Formula, Space group, Case, Theory, Computed electronic band gap [eV], expt.
monoclinic Zn2Si2As3P, C2, -, hybrid DFT (HSE06), 1.8, -
orthorhombic Sc4VCr7B8C4, Amm2, -, DFT (r2SCAN), 0.0, -
BaCa2P2, P-3m1, -, GLLB-SC, 3.2, -
tetragonal Ca2Ni2GeSi, P4mm, -, DFT (r2SCAN), 0.0, -
cubic perovskite LiTaO3, -, -, hybrid DFT (HSE06), 3.8, LiTaO3 (R3c): band gap 4.64 eV (optical absorption edge)
tetragonal YPdGa2Al4, P4/mmm, -, hybrid DFT (HSE06), 0.0, -
orthorhombic ZrO3, Cmcm, 4.5 GPa, HSE06+D3(BJ), 4.9, -
tetragonal SrMgSF2, P4mm, -, DFT (r2SCAN), 4.0, -